Calculated properties

When L21 ZrPd$_{2}$In is calculated with PBEsol+DMFT, the electronic heat capacity coefficient γ is 6.416 mJ/(mol K²).
When UFe4Al8 (I4/mmm) is calculated with r²SCAN, the volume at 300 K is 14.89 Å³/atom, the density at 300 K is 5.81 g/cm³, the static bulk modulus is 117 GPa, the bulk modulus at 0 K is 114 GPa, the bulk modulus at 300 K is 111 GPa and the heat capacity at constant pressure at 300 K is 298 J/(mol K). In experiments on it, the density is 5.83 g/cm³ (ThMn12 type).
We ran r2SCAN, harmonic, at constant volume on Al$_{3}$BC (No. 185) and found that its harmonic heat capacity at 298 K by r2SCAN is 85.0 J/(mol K).
We ran r2SCAN+rVV10 on C$_{8}$H$_{3}$ClN$_{3}$OS$_{4}$ (No. 33) and found that its energy above hull is 352 meV/atom, its cohesive energy is 4.90 eV/atom, its states at Fermi level is 0.14 per eV per atom, its unenhanced Sommerfeld coefficient is 6.8 mJ/(mol K²) and its density is 1.91 g/cm³.
We ran PBEsol+DMFT on CdIrNiPb (No. 216) and found that its electronic heat capacity coefficient γ is 9.432 mJ/(mol K²).
We ran r²SCAN on SrO (No. 194) (started as wurtzite) and found that its lowest optical phonon at the zone centre (negative if imaginary) is 123.0 cm⁻¹, its mean linear thermal expansion coefficient at 300 K is 9.411 10⁻⁶/K, its thermal expansion coefficient across the c axis at 300 K is 7.683 10⁻⁶/K, its thermal expansion coefficient along the c axis at 300 K is 12.87 10⁻⁶/K, its mean Grüneisen parameter at 300 K is 1.184 and its heat capacity at constant pressure at 300 K is 44.62 J/(mol K). Experiment gives SrO (Fm-3m) a linear thermal expansion coefficient of 13.9 10⁻⁶/K (293 to 1473 K), a Grüneisen parameter of 1.74 and a heat capacity of 45.4 J/(mol K) (300 K). Experiment gives SrO (cubic, Fm-3m) a linear thermal expansion coefficient of 13.95 10⁻⁶/K (298 to 1473 K). Experiment gives SrO (rock salt, Fm-3m) a linear thermal expansion coefficient of 13.72 10⁻⁶/K (293 to 593 K, X-ray diffraction).
We ran r²SCAN on Sc$_{4}$RuPd$_{3}$ (No. 123) and found that its energy above hull is 6 meV/atom, its cohesive energy is 5.21 eV/atom, its states at Fermi level is 0.46 per eV per atom, its unenhanced Sommerfeld coefficient is 8.72 mJ/(mol K²) and its density is 7.14 g/cm³.
When Y$_{12}$Co$_{6}$Si (No. 204) is calculated with r²SCAN, the energy above hull is 47 meV/atom, the cohesive energy is 4.48 eV/atom, the states at Fermi level is 0.52 per eV per atom, the unenhanced Sommerfeld coefficient is 23.2 mJ/(mol K²) and the density is 5.36 g/cm³.
When Mn$_{4}$Co$_{11}$Ga$_{5}$ (No. 166) is calculated with r²SCAN, the energy above hull is 0.0 meV/atom, the cohesive energy is 4.17 eV/atom, the states at Fermi level is 0.44 per eV per atom, the unenhanced Sommerfeld coefficient is 20.6 mJ/(mol K²) and the density is 8.73 g/cm³.
We ran r2SCAN+U on BaCoRuO6 (P312) and found that its vibrational entropy (50 K) is 18.9 J/(mol K), its vibrational entropy (100 K) is 53.1 J/(mol K), its vibrational entropy (200 K) is 119.7 J/(mol K), its vibrational entropy (298 K) is 179.1 J/(mol K), its vibrational entropy (600 K) is 312.3 J/(mol K) and its vibrational entropy (1000 K) is 421.2 J/(mol K).
We ran r²SCAN on Ca6Zn5Ga (Cmmm) and found that its energy above hull is 32 meV/atom, its cohesive energy is 2.17 eV/atom, its states at Fermi level is 0.60 per eV per atom, its unenhanced Sommerfeld coefficient is 16.9 mJ/(mol K²) and its density is 3.62 g/cm³.
We ran PBEsol on TaNbN (No. 129) and found that its lowest optical phonon at the zone centre (negative if imaginary) is 100.0 cm⁻¹, its mean linear thermal expansion coefficient at 300 K is 6.518 10⁻⁶/K, its mean Grüneisen parameter at 300 K is 1.964, its heat capacity at constant pressure at 300 K is 64.41 J/(mol K) and its entropy at 298.15 K is 75.54 J/(mol K).
We ran r²SCAN on Cr$_{3}$Pd$_{12}$Al (No. 123) and found that its energy above hull is 12 meV/atom, its cohesive energy is 4.22 eV/atom, its states at Fermi level is 1.17 per eV per atom, its unenhanced Sommerfeld coefficient is 44.0 mJ/(mol K²) and its density is 10.32 g/cm³.
We ran PBEsol+DMFT on Sc$_{2}$Ru$_{3}$Al (No. 65) and found that its electronic heat capacity coefficient γ is 13.098 mJ/(mol K²).
We ran PBEsol+DMFT on IrPd$_{2}$AgO$_{6}$ (No. 146) (on the lattice of IrNi2AgO6) and found that its electronic heat capacity coefficient γ is 16.97 mJ/(mol K²).
We ran r²SCAN on In$_{8}$Se (No. 139) and found that its cohesive energy is 2.47 eV/atom, its states at Fermi level is 0.45 per eV per atom, its unenhanced Sommerfeld coefficient is 9.45 mJ/(mol K²) and its density is 6.95 g/cm³.
We ran r²SCAN on Zr$_{3}$Ti$_{2}$Ga$_{3}$ (No. 193) and found that its isochoric heat capacity (50 K) is 48.0 J/(mol K), its isochoric heat capacity (100 K) is 124.0 J/(mol K), its isochoric heat capacity (200 K) is 174.4 J/(mol K), its isochoric heat capacity (298 K) is 188.0 J/(mol K), its isochoric heat capacity (600 K) is 196.8 J/(mol K) and its isochoric heat capacity (1000 K) is 198.4 J/(mol K).
When CuAg (No. 187) is calculated with PBEsol, the entropy at 298.15 K is 78.28 J/(mol K).
We ran r²SCAN on Mg5Zn2In4 (Pbam) and found that its energy above hull is 45 meV/atom, its cohesive energy is 2.02 eV/atom, its states at Fermi level is 0.36 per eV per atom, its unenhanced Sommerfeld coefficient is 9.2 mJ/(mol K²) and its density is 5.09 g/cm³.
When Ni5Sn (C2/m) is calculated with r²SCAN, the energy above hull is 56 meV/atom, the cohesive energy is 4.45 eV/atom, the states at Fermi level is 1.05 per eV per atom, the unenhanced Sommerfeld coefficient is 14.88 mJ/(mol K²), the density is 9.58 g/cm³ and the formation energy with spin-orbit coupling is -0.033 eV/atom.
When SrAuF6 (P-1) is calculated with r²SCAN, the isochoric heat capacity (50 K) is 44.0 J/(mol K), the isochoric heat capacity (100 K) is 95.2 J/(mol K), the isochoric heat capacity (200 K) is 148.8 J/(mol K), the isochoric heat capacity (298 K) is 171.2 J/(mol K), the isochoric heat capacity (600 K) is 191.2 J/(mol K) and the isochoric heat capacity (1000 K) is 196.8 J/(mol K).
We ran r2SCAN+rVV10 on cotunnite-type SnCl$_{2}$ and found that its vibrational entropy (50 K) is 24.9 J/(mol K), its vibrational entropy (100 K) is 56.7 J/(mol K), its vibrational entropy (200 K) is 101.4 J/(mol K), its vibrational entropy (298 K) is 129.6 J/(mol K), its vibrational entropy (600 K) is 180.9 J/(mol K) and its vibrational entropy (1000 K) is 219.0 J/(mol K). In experiments on it, the standard entropy is 132 J/(mol K) (298 K).
We ran r2SCAN+rVV10 on amorphous As14Te54S32 (remark: a learned potential made the glass) and found that its vibrational entropy at 300 K is 5.24 k_B per atom and its zero-point energy is 25.6 meV/atom.
When Ba$_{3}$Nb$_{2}$TiO$_{9}$ (No. 164) is calculated with PBEsol+DMFT, the electronic heat capacity coefficient γ is 14.82 mJ/(mol K²).